Calculated properties

When the (11-20) surface of Mo2Ru3Ni (P-6m2) (5.4 Å film) is calculated with r2SCAN meta-GGA, the electronic density of states near the Fermi level (within about 0.2 eV) is 1.071 states/eV per atom, the spin polarization P close to the Fermi level is -13.22 % and the largest local magnetic moment (spin contribution) is 0.851 Bohr magnetons.
We ran r2SCAN meta-GGA on Rb$_2$Ga$_2$Sb$_2$O$_7$ (P-3m1) and found that its magnitude of the Ga quadrupole coupling constant is 6.04 MHz, its Ga NQR frequency ν$_{NQR}$ (highest line) is 3.02 MHz, its antimony electric field gradient (V$_{zz}$) is -33.4 ×10²¹ V/m², its antimony electric field gradient (EFG) asymmetry parameter is 0.00, its magnitude of the Sb quadrupole coupling constant is 438 MHz and its Sb NQR frequency ν$_{NQR}$ (highest line) is 131 MHz.
We ran HSE06 hybrid DFT on La$_2$PoO$_2$ (I4/mmm) and found that its computed bandgap energy is 2.31 eV.
We ran r2SCAN meta-GGA on Na$_3$AgAu$_2$C$_6$ (C2/m) and found that its harmonic average of the effective mass of holes over crystal directions is 0.863 m0, its maximum zone-centre vibrational frequency of the computational cell is 2030 cm⁻¹ and its ΔE$_{mix}$ vs. P4/mmm NaAgC$_2$ and P4/mmm NaAuC$_2$ is -2.418 meV/atom.
When a (1 1 0) slab of Pd$_8$Ge (I4/mmm) (outermost layer Pd$_2$Ge, subsurface 3 Pd and, on the other side, outermost layer 3 Pd, subsurface 3 Pd) is calculated with r2SCAN meta-GGA, the average surface energy is 1.50 J/m^2 and the azimuthally averaged mean surface stress (tensile > 0) is 2.7 N/m.
We ran r2SCAN+rVV10 on Pbcn Mo2C(010) on P3221 SiO2(10-10) and found that its shortest interfacial contact distance is 1.83 Å.
When Ba$_3$Bi$_2$F (Cmcm) is calculated with r2SCAN+rVV10, the reflectance at 450 nm is 33 %, the reflectance at 550 nm is 34 %, the reflectance at 633 nm is 29 % and the reflectance at 650 nm is 28 %.
We ran r2SCAN+D3(BJ)-ATM on Na$_2$YBiO$_4$ (P2/m) and found that its softest optical mode frequency at q = 0 (negative if unstable) is 44.01 cm⁻¹, its ⟨ε$_∞$⟩ is 4.191 and its zero-frequency electronic refractive index (directional average) is 2.047.
When TlMnIO6 (P312) is calculated with r2SCAN meta-GGA, the ΔE$_{hull}$ is 25 meV/atom, the E$_{coh}$ per atom is 3.60 eV atom⁻¹, the D$_{calc}$ is 5.78 g/cm^3 and the formation energy with SOC is -0.949 eV atom⁻¹.
We ran HSE06 hybrid DFT on a (10-10) slab of hexagonal GdInO$_3$ (outermost layer O, subsurface GdInO, O and GdInO$_3$, from the bulk band edges) and found that its conduction band minimum below the vacuum level is 2.67 eV.
When a (0 2 1) slab of TiV$_2$C (Cmcm) (outermost layer Ti, subsurface V) is calculated with r2SCAN meta-GGA, the change in distance of the outermost Ti atoms from the slab midplane on relaxation is -0.11 Å.
When Pb(HF$_2$)F$_3$ (C2/c) is calculated with r2SCAN+rVV10 shifted to the HSE06 gap, the long-wavelength refractive index is 1.61, the optical permittivity ε$_{opt}$ is 2.59, the RI at 589 nm is 1.64, the Δn (long-wavelength limit) is 0.140, the birefringence value (Δn) at λ = 589 nm is 0.151 and the Abbe no. is 34.
We ran r2SCAN meta-GGA on Ti3Fe5As4 (Pm) and found that its E$_f$ is -0.50 eV atom⁻¹.
When Be$_2$SnGeSb$_4$ (I-4) is calculated with GGA-PBEsol, the computed bandgap energy is 0.00 eV.
When KCN (Pmmn) is calculated with DFT-LDA, the softest optical mode frequency at q = 0 (negative if unstable) is 51.49 cm⁻¹, the ⟨ε$_∞$⟩ is 2.222 and the zero-frequency electronic refractive index (directional average) is 1.491. Experiment gives KCN (Fm-3m) a refractive index of 1.41 (single crystal, at 589 nm, 298 K).
We ran r2SCAN meta-GGA on a (1 1 0) slab of ordered ZnTe$_{0.5}$S$_{0.5}$ (I-42d) and found that its E$_{surf}$ is 0.38 J/m^2.
We ran r2SCAN meta-GGA on Ru2GeSi (P4/mmm) and found that its reflectance dip wavelength is 680 nm and its R at the reflectance dip is 41 %.
We ran r2SCAN+SOC on ordered Ba$_{0.5}$Ca$_{0.5}$ (P6$_3$/mmc) and found that its volume per atom is 52.7 A^3/atom.
When N on S's site in Zn5Te4S (Imm2) is calculated with r2SCAN+rVV10 with HSE06 band edges, the acceptor ionization energy (-/0) is 0.05 eV and the (-/0) defect level below the bottom of the conduction band is 1.92 eV.
We ran HSE06 hybrid DFT on Nb$_6$Cu$_3$Ag (Amm2) ((010) in-plane biaxial strain of -2.25%) and found that its computed bandgap energy is 0.00 eV.
When CaPb3 (Pm-3m) is calculated with r2SCAN meta-GGA, the imaginary part of the interband dielectric function at 3 eV is 5.1 and the imaginary part of the interband dielectric function at 5 eV is 6.8.
We ran DD-RSH-CAM on Sb on Sn's site in BaSnSi3O9 (P-6c2) and found that its (-/+) defect level above the top of the valence band is 6.56 eV and its (-/+) defect level below the bottom of the conduction band is 1.76 eV.
We ran r2SCAN meta-GGA on LaScPt$_2$Ge$_2$ (P-3m1) (remark: metallic, and in good metals electrons carry most of the heat) and found that its K/G is 2.19, its longitudinal wave speed c$_L$ is 4.44 km/s, its transverse wave speed c$_T$ is 2.37 km/s, its average acoustic velocity is 2.64 km/s, its Θ$_D$ is 290 K and its glass limit of κ$_{lat}$ is 0.69 W/m·K.
When LaPd$_4$P$_2$ (P4$_2$/mnm) is calculated with r2SCAN meta-GGA, the reflectance dip wavelength is 520 nm and the R at the reflectance dip is 46 %.
When zinc-blende GaN (F-43m) (+2% biaxial strain in the (110) plane) is calculated with GGA-PBEsol, the volume per atom is 11.7 A^3/atom. As measured, unstrained GaN (P63mc) has a volume of 11.52 Å³/atom (diffraction).
We ran PBEsol+U on AgZnPO$_4$ (I-4) ((001) in-plane biaxial strain of +0.8%) and found that its softest optical mode frequency at q = 0 (negative if unstable) is 69.19 cm⁻¹, its ⟨ε$_∞$⟩ is 3.156, its zero-frequency electronic refractive index (directional average) is 1.777 and its birefringence (n$_e$ − n$_o$) is -0.018.
We ran r2SCAN+SOC on negative charge carriers (e⁻) in Al$_5$O$_3$N$_3$ (Pmm2) and found that its 900 K Seebeck coefficient when doped to 1e+18 carriers per cubic centimeter is -612 μV/K, its 900 K Seebeck coefficient when doped to 1e+19 carriers per cubic centimeter is -415 μV/K, its 900 K Seebeck coefficient when doped to 1e+20 carriers per cubic centimeter is -226 μV/K and its 900 K Seebeck coefficient when doped to 1e+21 carriers per cubic centimeter is -90 μV/K.
We ran r2SCAN+rVV10 on the (20-1) surface of GeSi2As3 (C2/m) (ending in As over 2 As, from the bulk band edges) and found that its conduction band minimum below the vacuum level is 4.10 eV.
We ran r2SCAN meta-GGA on Sc2Ni6Al (P-3m1) and found that its width of the photon-energy range with hyperbolic dispersion is 0.00 eV and its mean imaginary dielectric constant ε₂ due to interband transitions at wavelengths of 800 to 2500 nm is 42.
We ran DFT-LDA on ZnHgTi$_2$O$_6$ (R3) (+2.4% strain applied along the [0001] axis) and found that its computed bandgap energy is 2.34 eV.
When Ca$_5$Mg$_4$ (I4/mmm) is calculated with r2SCAN meta-GGA, the mean Bader charge on calcium atoms is 1.07 e and the mean Bader charge on magnesium atoms is -1.10 e.
When LiSbTe$_2$ (R-3m) is calculated with evGW0@PBEsol, the computed bandgap energy is 1.15 eV.